Simulation summary

1. tetragonal BCuS2 [I-42d]: r2SCAN meta-GGA mean coefficient of linear thermal expansion at room temperature 8.024 ppm/°C, heat-capacity-weighted average of the mode Grüneisen parameters at room temperature 1.294, heat capacity at constant pressure (300 K) 78.76 J/(mol K), entropy at 298.15 K 81.60 J/(mol K)
2. cubic BN: PET-OMAD-S (machine-learned potential) mean coefficient of linear thermal expansion at room temperature 1.801 ppm/°C, heat-capacity-weighted average of the mode Grüneisen parameters at room temperature 0.814, heat capacity at constant pressure (300 K) 17.076 J/(mol K), entropy at 298.15 K 7.190 J/(mol K); vs measured: linear thermal expansion coefficient = 4.8 10⁻⁶/K (cubic, below 500 C), heat capacity = 16.28 J/(mol K) (cubic (zincblende), 300 K); BN (phase not stated): standard entropy = 14.81 J/(mol K) (298.15 K)
3. TaNi3 [Fmmm]: r2SCAN meta-GGA mean coefficient of linear thermal expansion at room temperature 8.432 ppm/°C, heat-capacity-weighted average of the mode Grüneisen parameters at room temperature 1.886, heat capacity at constant pressure (300 K) 95.28 J/(mol K), entropy at 298.15 K 119.16 J/(mol K)
4. MgBe3Se4 [P-43m]: r2SCAN meta-GGA mean coefficient of linear thermal expansion at room temperature 7.280 ppm/°C, heat-capacity-weighted average of the mode Grüneisen parameters at room temperature 0.866, heat capacity at constant pressure (300 K) 168.72 J/(mol K), entropy at 298.15 K 195.92 J/(mol K)
5. cubic AsCu3Se4 [P-43m]: r2SCAN meta-GGA mean coefficient of linear thermal expansion at room temperature 10.16 ppm/°C, heat-capacity-weighted average of the mode Grüneisen parameters at room temperature 1.134, heat capacity at constant pressure (300 K) 195.04 J/(mol K), entropy at 298.15 K 310.40 J/(mol K); vs measured: AsCu3Se4 (I-42m): standard entropy = 325 J/(mol K) (298 K, EMF)
6. tetragonal Se2Si [I-42d]: r2SCAN meta-GGA mean coefficient of linear thermal expansion at room temperature 10.27 ppm/°C, heat-capacity-weighted average of the mode Grüneisen parameters at room temperature 0.523, heat capacity at constant pressure (300 K) 66.69 J/(mol K), entropy at 298.15 K 96.18 J/(mol K); vs measured: Se2Si (phase not stated): standard entropy = 94.2 J/(mol K) (298 K)
7. Zr4C3P [Pm-3m]: PET-OMAD-S (machine-learned potential) mean coefficient of linear thermal expansion at room temperature 5.218 ppm/°C, heat-capacity-weighted average of the mode Grüneisen parameters at room temperature 1.365, heat capacity at constant pressure (300 K) 162.08 J/(mol K), entropy at 298.15 K 163.36 J/(mol K)
8. chalcopyrite As2BeSi: PET-OMAD-S (machine-learned potential) mean coefficient of linear thermal expansion at room temperature 4.734 ppm/°C, heat-capacity-weighted average of the mode Grüneisen parameters at room temperature 0.599, heat capacity at constant pressure (300 K) 82.12 J/(mol K), entropy at 298.15 K 94.64 J/(mol K)
9. wolframite-type O4ScTa: GGA-PBEsol mean coefficient of linear thermal expansion at room temperature 3.693 ppm/°C, heat-capacity-weighted average of the mode Grüneisen parameters at room temperature 0.752, heat capacity at constant pressure (300 K) 113.04 J/(mol K), entropy at 298.15 K 107.82 J/(mol K)
10. L12 Pd3Sn: PET-OMAD-S (machine-learned potential) mean coefficient of linear thermal expansion at room temperature 12.91 ppm/°C, heat-capacity-weighted average of the mode Grüneisen parameters at room temperature 2.478, heat capacity at constant pressure (300 K) 99.00 J/(mol K), entropy at 298.15 K 152.36 J/(mol K); vs measured: linear thermal expansion coefficient = 12.8 10⁻⁶/K (293 K)
11. rock-salt GaTe [Fm-3m]: r2SCAN meta-GGA mean coefficient of linear thermal expansion at room temperature 25.00 ppm/°C, heat-capacity-weighted average of the mode Grüneisen parameters at room temperature 2.453, heat capacity at constant pressure (300 K) 52.30 J/(mol K), entropy at 298.15 K 93.16 J/(mol K); vs measured: GaTe (C2/m): heat capacity = 11.816 cal/(mol K) (298 K), standard entropy = 85.4 J/(mol K) (298 K, calorimetry)
12. rock-salt CaTe [Fm-3m]: GGA-PBEsol mean coefficient of linear thermal expansion at room temperature 15.55 ppm/°C, heat-capacity-weighted average of the mode Grüneisen parameters at room temperature 1.478, heat capacity at constant pressure (300 K) 49.22 J/(mol K), entropy at 298.15 K 80.76 J/(mol K); vs measured: standard entropy = 77 J/(mol K) (cubic)
13. Mo3CP2 [R32]: r2SCAN meta-GGA mean coefficient of linear thermal expansion at room temperature 5.574 ppm/°C, heat-capacity-weighted average of the mode Grüneisen parameters at room temperature 1.630, heat capacity at constant pressure (300 K) 125.46 J/(mol K), entropy at 298.15 K 117.24 J/(mol K)
14. zinc-blende CdSe [F-43m]: GGA-PBEsol mean coefficient of linear thermal expansion at room temperature 3.757 ppm/°C, heat-capacity-weighted average of the mode Grüneisen parameters at room temperature 0.418, heat capacity at constant pressure (300 K) 48.18 J/(mol K), entropy at 298.15 K 86.06 J/(mol K); vs measured: CdSe (P63mc): linear thermal expansion coefficient = 3.8 10⁻⁶/K (300 K), heat capacity = 49.58 J/(mol K) (single crystal, 300 K); CdSe (α, P63mc): standard entropy = 86.76 J/(mol K) (298.15 K, low-temperature calorimetry)
15. Pt [Fm-3m]: GGA-PBEsol mean coefficient of linear thermal expansion at room temperature 8.299 ppm/°C, heat-capacity-weighted average of the mode Grüneisen parameters at room temperature 2.578, heat capacity at constant pressure (300 K) 25.79 J/(mol K), entropy at 298.15 K 40.91 J/(mol K); vs measured: linear thermal expansion coefficient = 8.9 10⁻⁶/K (99.9% pure), Grüneisen parameter = 2.54 (fcc, 298 K, from expansion, compressibility and heat capacity), heat capacity = 25.4 J/(mol K) (face centered cubic, 298 K), standard entropy = 41.63 J/(mol K) (298.15 K)
16. monoclinic CaO2 [C2/c]: PET-OMAD-S (machine-learned potential) mean coefficient of linear thermal expansion at room temperature 13.40 ppm/°C, heat-capacity-weighted average of the mode Grüneisen parameters at room temperature 1.410, heat capacity at constant pressure (300 K) 61.53 J/(mol K), entropy at 298.15 K 61.65 J/(mol K)
17. Cu3Sn [Pm-3m]: GGA-PBEsol mean coefficient of linear thermal expansion at room temperature 19.61 ppm/°C, heat-capacity-weighted average of the mode Grüneisen parameters at room temperature 2.605, heat capacity at constant pressure (300 K) 101.48 J/(mol K), entropy at 298.15 K 154.32 J/(mol K); vs measured: Cu3Sn (phase not stated): linear thermal expansion coefficient = 18.2 10⁻⁶/K, heat capacity = 101 J/(mol K) (298 K)
18. B2 AlCo: PET-OMAD-S (machine-learned potential) mean coefficient of linear thermal expansion at room temperature 9.592 ppm/°C, heat-capacity-weighted average of the mode Grüneisen parameters at room temperature 1.636, heat capacity at constant pressure (300 K) 43.48 J/(mol K), entropy at 298.15 K 42.36 J/(mol K); vs measured: standard entropy = 54.4 J/(mol K) (cubic, 298 K)
19. B2 NiAl [Pm-3m]: r2SCAN meta-GGA mean coefficient of linear thermal expansion at room temperature 10.58 ppm/°C, heat-capacity-weighted average of the mode Grüneisen parameters at room temperature 1.853, heat capacity at constant pressure (300 K) 45.52 J/(mol K), entropy at 298.15 K 49.96 J/(mol K); vs measured: linear thermal expansion coefficient = 15.3 10⁻⁶/K (mean up to 1000 C), heat capacity = 45.9 J/(mol K) (300 K), standard entropy = 54.1 J/(mol K) (cubic, 298 K)
20. Nb6RhPt [Pm-3]: PET-OMAD-S (machine-learned potential) mean coefficient of linear thermal expansion at room temperature 7.390 ppm/°C, heat-capacity-weighted average of the mode Grüneisen parameters at room temperature 1.777, heat capacity at constant pressure (300 K) 194.32 J/(mol K), entropy at 298.15 K 295.20 J/(mol K)
21. beta-BLuO3: r2SCAN meta-GGA mean coefficient of linear thermal expansion at room temperature 2.452 ppm/°C, heat-capacity-weighted average of the mode Grüneisen parameters at room temperature 0.475, heat capacity at constant pressure (300 K) 81.35 J/(mol K), entropy at 298.15 K 87.25 J/(mol K); vs measured: linear thermal expansion coefficient = 13 10⁻⁶/K (calcite, along c)
22. orthorhombic NiO4Pd3 [Fmmm]: PET-OMAD-S (machine-learned potential) mean coefficient of linear thermal expansion at room temperature 5.827 ppm/°C, heat-capacity-weighted average of the mode Grüneisen parameters at room temperature 1.043, heat capacity at constant pressure (300 K) 154.16 J/(mol K), entropy at 298.15 K 157.44 J/(mol K)
23. antifluorite Na2Se [Fm-3m]: GGA-PBEsol mean coefficient of linear thermal expansion at room temperature 26.11 ppm/°C, heat-capacity-weighted average of the mode Grüneisen parameters at room temperature 1.314, heat capacity at constant pressure (300 K) 74.04 J/(mol K), entropy at 298.15 K 110.70 J/(mol K)
24. orthorhombic HfNi4ScSi4 [Cmmm]: GGA-PBEsol mean coefficient of linear thermal expansion at room temperature 9.211 ppm/°C, heat-capacity-weighted average of the mode Grüneisen parameters at room temperature 1.736, heat capacity at constant pressure (300 K) 223.7 J/(mol K), entropy at 298.15 K 251.7 J/(mol K)